First-principles data

- InGa7Sb8 (F-43m): r2SCAN+rVV10 average linear coefficient of thermal expansion (CTE) at 1000 K 7.2 10⁻⁶/K, average linear coefficient of thermal expansion (CTE) at 1300 K 7.3 10⁻⁶/K
- W3MoSe8 (P-6m2): r2SCAN+rVV10 average linear coefficient of thermal expansion (CTE) at 100 K 5.4 10⁻⁶/K, average linear coefficient of thermal expansion (CTE) at 200 K 7.2 10⁻⁶/K, average linear coefficient of thermal expansion (CTE) at room temperature 7.7 10⁻⁶/K, average linear coefficient of thermal expansion (CTE) at 400 K 7.9 10⁻⁶/K, average linear coefficient of thermal expansion (CTE) at 500 K 8.0 10⁻⁶/K, average linear coefficient of thermal expansion (CTE) at 700 K 8.1 10⁻⁶/K
- scheelite-type gadolinium orthovanadate: r²SCAN average linear coefficient of thermal expansion (CTE) at 100 K 3.4 10⁻⁶/K, average linear coefficient of thermal expansion (CTE) at 200 K 5.7 10⁻⁶/K, average linear coefficient of thermal expansion (CTE) at room temperature 6.8 10⁻⁶/K, average linear coefficient of thermal expansion (CTE) at 400 K 7.4 10⁻⁶/K, average linear coefficient of thermal expansion (CTE) at 500 K 7.7 10⁻⁶/K, average linear coefficient of thermal expansion (CTE) at 700 K 8.0 10⁻⁶/K; vs experiment: GdVO4 (I41/amd): linear thermal expansion coefficient = 6.06 10⁻⁶/K (303 to 1173 K, high-temperature powder XRD)
- GaIn$_{3}$Sb$_{4}$ (P$\bar{4}$3m): r2SCAN+rVV10 average linear coefficient of thermal expansion (CTE) at 100 K 3.3 10⁻⁶/K, average linear coefficient of thermal expansion (CTE) at 200 K 5.3 10⁻⁶/K, average linear coefficient of thermal expansion (CTE) at room temperature 5.8 10⁻⁶/K, average linear coefficient of thermal expansion (CTE) at 400 K 6.0 10⁻⁶/K, average linear coefficient of thermal expansion (CTE) at 500 K 6.1 10⁻⁶/K, average linear coefficient of thermal expansion (CTE) at 700 K 6.1 10⁻⁶/K
- Ti5CuSb2 (I4/mcm): r²SCAN average linear coefficient of thermal expansion (CTE) at 100 K 7.4 10⁻⁶/K, average linear coefficient of thermal expansion (CTE) at 200 K 10.7 10⁻⁶/K, average linear coefficient of thermal expansion (CTE) at room temperature 11.6 10⁻⁶/K, average linear coefficient of thermal expansion (CTE) at 400 K 12.0 10⁻⁶/K, average linear coefficient of thermal expansion (CTE) at 500 K 12.2 10⁻⁶/K, average linear coefficient of thermal expansion (CTE) at 700 K 12.4 10⁻⁶/K
- Sn$_{3}$Ge (P$\bar{4}$m2): r²SCAN average linear coefficient of thermal expansion (CTE) at 100 K 3.9 10⁻⁶/K, average linear coefficient of thermal expansion (CTE) at 200 K 6.1 10⁻⁶/K, average linear coefficient of thermal expansion (CTE) at room temperature 6.7 10⁻⁶/K, average linear coefficient of thermal expansion (CTE) at 400 K 6.9 10⁻⁶/K, average linear coefficient of thermal expansion (CTE) at 500 K 7.1 10⁻⁶/K, average linear coefficient of thermal expansion (CTE) at 700 K 7.2 10⁻⁶/K
- Heusler AlTaNi$_{2}$: r²SCAN average linear coefficient of thermal expansion (CTE) at 100 K 6.7 10⁻⁶/K, average linear coefficient of thermal expansion (CTE) at 200 K 9.2 10⁻⁶/K, average linear coefficient of thermal expansion (CTE) at room temperature 10.0 10⁻⁶/K, average linear coefficient of thermal expansion (CTE) at 400 K 10.3 10⁻⁶/K, average linear coefficient of thermal expansion (CTE) at 500 K 10.4 10⁻⁶/K, average linear coefficient of thermal expansion (CTE) at 700 K 10.6 10⁻⁶/K
- Ru$_{3}$Co (P$\bar{6}$m2): r²SCAN average linear coefficient of thermal expansion (CTE) at 1000 K 9.4 10⁻⁶/K, average linear coefficient of thermal expansion (CTE) at 1300 K 9.6 10⁻⁶/K
- MnLa$_{4}$OSe$_{6}$ (P6$_{3}$mc): r²SCAN average linear coefficient of thermal expansion (CTE) at 100 K 11.3 10⁻⁶/K, average linear coefficient of thermal expansion (CTE) at 200 K 13.5 10⁻⁶/K, average linear coefficient of thermal expansion (CTE) at room temperature 14.1 10⁻⁶/K, average linear coefficient of thermal expansion (CTE) at 400 K 14.3 10⁻⁶/K, average linear coefficient of thermal expansion (CTE) at 500 K 14.4 10⁻⁶/K, average linear coefficient of thermal expansion (CTE) at 700 K 14.5 10⁻⁶/K
- T′-lanthanum copper oxide: r²SCAN average linear coefficient of thermal expansion (CTE) at 100 K 5.7 10⁻⁶/K, average linear coefficient of thermal expansion (CTE) at 200 K 9.8 10⁻⁶/K, average linear coefficient of thermal expansion (CTE) at room temperature 11.3 10⁻⁶/K, average linear coefficient of thermal expansion (CTE) at 400 K 12.0 10⁻⁶/K, average linear coefficient of thermal expansion (CTE) at 500 K 12.3 10⁻⁶/K, average linear coefficient of thermal expansion (CTE) at 700 K 12.6 10⁻⁶/K; vs experiment: La2CuO4 (Cmce): linear thermal expansion coefficient = 13.8 10⁻⁶/K (293 to 1273 K, mean value)
- CaF2-type nickel disilicide: r²SCAN average linear coefficient of thermal expansion (CTE) at 100 K 3.7 10⁻⁶/K, average linear coefficient of thermal expansion (CTE) at 200 K 8.2 10⁻⁶/K, average linear coefficient of thermal expansion (CTE) at room temperature 9.9 10⁻⁶/K, average linear coefficient of thermal expansion (CTE) at 400 K 10.6 10⁻⁶/K, average linear coefficient of thermal expansion (CTE) at 500 K 11.0 10⁻⁶/K, average linear coefficient of thermal expansion (CTE) at 700 K 11.3 10⁻⁶/K; vs experiment: linear thermal expansion coefficient = 12.06 10⁻⁶/K
- Ga$_{3}$Ta$_{5}$ (I4/mcm): r²SCAN average linear coefficient of thermal expansion (CTE) at 100 K 5.3 10⁻⁶/K, average linear coefficient of thermal expansion (CTE) at 200 K 6.9 10⁻⁶/K, average linear coefficient of thermal expansion (CTE) at room temperature 7.4 10⁻⁶/K, average linear coefficient of thermal expansion (CTE) at 400 K 7.6 10⁻⁶/K, average linear coefficient of thermal expansion (CTE) at 500 K 7.7 10⁻⁶/K, average linear coefficient of thermal expansion (CTE) at 700 K 7.8 10⁻⁶/K